Calculations on Al8 Ga1 Rh2 (space group C2/m) with r²SCAN yield a mean atoms-in-molecules (AIM) charge on Ga of -1.43 e. With r²SCAN+rVV10, we obtain for Ba1 N1 (space group C2/m) an E_f of -0.6 eV/atom. With r²SCAN+rVV10, we obtain for Ge1 In2 Mg1 N4 (space group Pc) an incompressibility of 153 GPa. With r²SCAN+rVV10, we obtain for S1 Sr2 Te1 (space group R-3m) a theoretical density of 4.37 g cm⁻³, an energy relative to competing phases of 42 meV atom⁻¹ and a cohesive energy of 4.59 eV/atom. With r²SCAN+rVV10, we obtain for As1 P2 Se6 Tl1 (space group P2₁) a P 3p orbital occupancy per atom of 3.0, a Se 4p orbital occupancy per atom of 4.3 and a DOS-weighted average of E − E_VBM over occupied Se 4p states of -2.54 eV. Calculations on Au1 La1 O2 (space group Immm) (T = 300 K) with r²SCAN yield a κph ∥ a of 8.3 W/m·K, a κ_lat (b axis) of 7.2 W/m·K and a lattice thermal conductivity κl in the c direction of 14 W/m·K. Calculations on rhombohedral InF₃ (0001)/orthorhombic ScAlO₃ (110) with r²SCAN+rVV10 with HSE06 band edges yield a VBO (InF₃ relative to ScAlO₃) of -2.37 eV and a CBO (InF₃ relative to ScAlO₃) of -2.47 eV. With r²SCAN, we obtain for B3 Ba3 Br1 O9 Pb2 (space group C222₁) a formation energy relative to the convex hull of 0.0 meV atom⁻¹, a cohesive energy of 5.75 eV/atom, a theoretical density of 5.90 g cm⁻³ and an energy of formation including the spin-orbit interaction of -2.539 eV/atom. With r²SCAN, we obtain for Y1 Zr2 (space group Cmcm) an unscreened Drude plasma frequency ħω_p of 2.60 eV, a minimum unscreened ħω_p over polarizations of 1.56 eV, an energy of the lowest-lying plasmon of 14.78 eV, a plasmonic figure of merit −ε′/ε″ at 633 nm of 0.17, a solar absorptivity of the opaque material of 39 % and a visible transmittance T_vis at a film thickness of 10 nm of 20 %. Calculations on tetragonal CdAs₂ (100) covered by cubic ZrIr₃ (111) with r²SCAN+rVV10 (remark: this method failed a lab check: work of separation) yield a work of interfacial separation of 2.58 J/m2. Calculations on Cu1 F6 V1 (space group I4/mmm) with HSE yield a calculated minimum direct energy gap of 3.46 eV. Calculations on the point defect V_O in B1 Ba1 F1 O3 Zn1 (space group P-6) with r²SCAN with HSE06 band edges (remark: further charges may be stable) yield a zero-phonon line energy E_ZPL for capture of an electron by the defect with charge +1 of 2.91 eV and a lattice relaxation energy for electron capture by the +1 charge state of 2.38 eV. With GGA-PBEsol, we obtain for Ba1 Ga4 Sr1 (space group F-43m) an incompressibility of 46 GPa. Calculations on HgO (space group P3221) with r²SCAN + SOC yield an intrinsic thermopower at 900 K with a scattering rate proportional to the density of states of -879 μV/K. With r²SCAN+D3(BJ), we obtain for a free-standing 2D crystal of Se5 V1 (space group Cmcm) (1-layer-thick film) a cleavage energy Ecl of 0.3 J/m2. With PBEsol+DMFT, we obtain for the (110) surface of VW3Cr4 (space group P4/mmm) (4.2 Å film) a largest persistent d-electron local moment in the paramagnet of 0.467 μB, a maximum short-time (τ = 0) d-shell moment of 2.065 μB and a m*/m_band of 1.301. With HSE, we obtain for the point defect Erᵢ in Cl6 Cs2 Er1 Na1 (space group Fm-3m) (remark: 4f levels left out) a transition level ε(+1/0) measured from the VBM of 5.46 eV and a transition level ε(+1/0) measured down from the CBM of 1.26 eV. Calculations on Cs1 In5 S8 (space group C2/m) with r²SCAN yield a formation energy relative to the convex hull of 1 meV atom⁻¹, a cohesive energy of 3.49 eV/atom and a theoretical density of 4.68 g cm⁻³. Calculations on electron transport in Ba2 Hf1 S5 Zn1 (space group Cmc2₁) with r²SCAN + SOC yield a thermoelectric power (TEP) at 600 K with doping of 1e+18 per cubic centimetre of -562 μV/K, a thermoelectric power (TEP) at 600 K with doping of 1e+19 per cubic centimetre of -364 μV/K, a thermoelectric power (TEP) at 600 K with doping of 1e+20 per cubic centimetre of -176 μV/K and a thermoelectric power (TEP) at 600 K with doping of 1e+21 per cubic centimetre of -37 μV/K. Calculations on the (100) surface of CaMnSn (space group P4/nmm) (ending in CaMnSn over CaMnSn) with r²SCAN yield a specific surface energy of 1.0 J/m2. With PBEsol+DMFT, we obtain for Ba3 Cr1 O5 (space group I4/mcm) a largest persistent d-electron local moment in the paramagnet of 1.845 μB and a maximum short-time (τ = 0) d-shell moment of 2.216 μB. Calculations on As2 La3 O1 (space group Immm) with r²SCAN (remark: without LO-TO splitting) yield a top zone-centre optical mode of 216 1/cm. Calculations on KPtF6 (space group R-3) with r²SCAN yield a density of states within about 0.2 eV of the Fermi energy of 1.287 states/eV per atom. Calculations on Cu3NbSe3S (space group R3m) (at 300 K) with r²SCAN yield a frequency ω at which the normalized cumulative κL reaches 50% of 42 1/cm and a frequency ω at which the normalized cumulative κL reaches 90% of 68 1/cm. With r²SCAN, we obtain for Lu(IO3)3 (space group P21/c) an electron effective mass m* of 3.20 m0. Calculations on WC-type vanadium(III) nitride (space group P-6m2) with r²SCAN yield an unscreened plasma frequency of 1.6 eV, a vF,rms of 0.30 ×10⁶ m/s, an ω_log of 38 meV, a root-mean-square phonon energy ħω_2 weighted by electron–phonon coupling of 54 meV, a product λ⟨ω²⟩ of electron-phonon coupling strength and mean-square phonon energy of 160 meV² and an energy below which phonons contribute 50% of the EPC constant λ of 48 meV. In the lab, VN (Fm-3m) shows a plasma energy of 8.04 eV (film, 295 K, Drude-Lorentz fit to published optical spectra). Calculations on RuO(OH) (space group Pmn21) (double counting: following, bands: pbesol, kelvin: 600) with PBEsol+DMFT at 600 K yield a percentage of magnetic-ion-derived states at the poorer edge of the DMFT gap Eg, reported as 0 if Eg is zero or set by a wide band of 0.00 % and a quasiparticle renormalization factor Z (DMFT) of 0.58. With r²SCAN, we obtain for YbSiF7 (space group P21) a formation energy relative to the convex hull of 0.0 meV atom⁻¹, a cohesive energy of 5.16 eV/atom, a theoretical density of 5.10 g cm⁻³ and an energy of formation including the spin-orbit interaction of -3.742 eV/atom. With r²SCAN+rVV10 with HSE06 band edges, we obtain for a PtTeSe/In2Se3-oct heterobilayer (remark: this method failed a lab check: barrier for holes) a VBO (In₂Se₃-oct relative to PtTeSe) of -1.160 eV. Calculations on Rh7 Si4 Zr3 (space group C2/m) with r²SCAN yield a reflectivity for light of wavelength 450 nm of 52 %, a reflectivity for light of wavelength 550 nm of 53 %, a reflectivity for light of wavelength 633 nm of 55 % and a reflectivity for light of wavelength 650 nm of 55 %. Calculations on Cl6 Hg3 Te2 U1 (space group P2₁/c) with r²SCAN+rVV10 yield a formation energy relative to the convex hull of 0.0 meV atom⁻¹, a cohesive energy of 3.02 eV/atom, a theoretical density of 5.94 g cm⁻³ and an energy of formation including the spin-orbit interaction of -1.259 eV/atom. When Cl6 Hg3 Te2 U1 (monoclinic) is measured, the density is 5.929 g/cm³ (153 K, calculated from X-ray cell). With r²SCAN+rVV10, we obtain for Hg2 S1 Se1 (space group P3m1) a C11 of 73.9 GPa, a C12 of 50.7 GPa, a C13 of 42.9 GPa, a C33 of 87.7 GPa, a C44 of 9.9 GPa and a C14 of -1.2 GPa.